* ThOTe (No. 129): r2SCAN+rVV10 energy of formation -2.93 eV/atom
* Ca4NpN5 (calcium neptunium nitride) (No. 87): r2SCAN shifted to the HSE06 gap theoretical onset above band gap 0.08 eV, onset of direct absorption at 10 per μm 3.19 eV, direct absorption at 589 nm 0.00 per μm, efficiency of an ideal solar cell 0.5 μm thick by direct absorption 9.2 %
* intermetallic La3Fe2RuCo6 (No. 12): SevenNet-0 (machine-learned potential) volume 17.9 Å³/atom
* B2 NiSi(1 0 0) surface, a half-occupied layer of Ni termination above Si: DFT (r2SCAN) outer atoms move out from slab middle (Ni) -0.82 Å
* RbCl(100) (Fm-3m)/GeAsSe(001) (Pnna) interface: r2SCAN+rVV10 with HSE06 band edges valence offset (film less substrate) -1.26 eV, conduction offset (film less substrate) 2.76 eV
* MgBe2ZnS4 (magnesium beryllium zinc sulfide) (No. 111), -1% (001) biaxial strain: evGW0@r2SCAN theoretical band gap 4.84 eV
* Y4LuP5 (yttrium lutetium phosphide) (No. 87), +1% (001) biaxial strain: hybrid DFT (HSE06) theoretical band gap 0.00 eV
* Zr2Si(101) (I4/mcm)/TbHg(100) (Pm-3m) interface: r2SCAN+rVV10 work of separation 2.57 J/m², shortest distance across 2.83 Å, contact potential 0.01 eV
* Na3Mg2US6 (sodium magnesium uranium sulfide) (No. 12): DFT (r2SCAN) theoretical band gap 1.59 eV
* double perovskite La2MnCrO6: r2SCAN+U shifted to the HSE06 gap theoretical onset above band gap 0.52 eV, onset of direct absorption at 10 per μm 3.35 eV, direct absorption at 589 nm 0.00 per μm, efficiency of an ideal solar cell 0.5 μm thick by direct absorption 8.6 %
* intermetallic YbIn3 (No. 221): r2SCAN+rVV10 volume 23.9 Å³/atom; vs experiment: volume = 24.51 Å³/atom (diffraction)
* SrAgCuSe2 (strontium silver copper selenide) (No. 12): DFT (r2SCAN) hole mass (along b) 0.21 m_e, hole mass (at 6° from the normal to the ab plane) 0.84 m_e, hole mass (at 6° from a) 14 m_e
* WTi2S2Se4 (No. 156), at the lattice parameters of WMo2S2Se4: rev-vdW-DF2 density of states within about 0.2 eV of the Fermi level 0.305 states/eV per atom
* Y3Pd2Si3 (yttrium palladium silicide) (No. 63): HSE06 with spin–orbit coupling undoped Seebeck coefficient (a, 600 K) 13 μV/K, undoped Seebeck coefficient (a, 900 K) 22 μV/K, undoped Seebeck coefficient (b, 300 K) -1 μV/K, undoped Seebeck coefficient (b, 600 K) 1 μV/K, undoped Seebeck coefficient (b, 900 K) 4 μV/K
* beta-Si3N4 (No. 176), carbon-magnesium pair (C_{Si}–Mg_{Si}): DFT (r2SCAN) (remark: some electrons of C_Si–Mg_Si(-4) may be the host's own; C_Si–Mg_Si(-4) may not be converged) binding energy (positive if they attract) (C_Si(-2) + Mg_Si(-2) → C_Si–Mg_Si(-4)) -1.00 eV
* intermetallic Cr2Pd3Pt3 (No. 47): DFT (r2SCAN) shear modulus 73.2 GPa, Young's modulus 196 GPa, Poisson ratio 0.34, density 14.1 g/cm³, hydrostatic bulk modulus 198 GPa, universal anisotropy index 0.55
* BaSrGeO4 (No. 11): DFT (r2SCAN) volume 17.0 Å³/atom
* Ba2FeO3F (No. 129), T = 600 K: r2SCAN+U frequency below which heat is carried (50%) 58 cm-1, frequency below which heat is carried (90%) 316 cm-1
* Tl2ZnSnSe4 (I-42m), Bi substituting for Zn, 1 in 4: DFT (r2SCAN) lattice constant a 8.212 Å, lattice constant c 6.784 Å, mean distance from the doped site to its 4 nearest neighbours 2.840 Å, change in volume per atom 3.131 %
* Zr9Pt11 (I4/m), (100) surface, ending in ZrPt3 over Zr: DFT (r2SCAN) work function 4.05 eV
* Pb(IO3)2 (No. 60): r2SCAN+rVV10 vibrational free energy (50 K) 58 meV/atom, vibrational free energy (100 K) 54 meV/atom, vibrational free energy (200 K) 40 meV/atom, vibrational free energy (298 K) 17 meV/atom, vibrational free energy (600 K) -91 meV/atom, vibrational free energy (1000 K) -289 meV/atom
* intermetallic SrCuBi (No. 109): DFT (r2SCAN) volume 28.0 Å³/atom
* CaAgSn2 (I4/mmm): DFT (r2SCAN) absorption of a small sphere in water (400 to 700 nm) 13 μm²/μm³, absorption of a small sphere in water (700 to 1350 nm) 2.4 μm²/μm³
* α-Al2O3 (No. 167), silicon-zirconium pair (Si_{Al}–Zr_{Al}): PBE0 (remark: some electrons of Si_Al–Zr_Al(-3) may be the host's own; some electrons of Si_Al–Zr_Al(-4) may be the host's own) transition level above valence band (-3/-4) 8.11 eV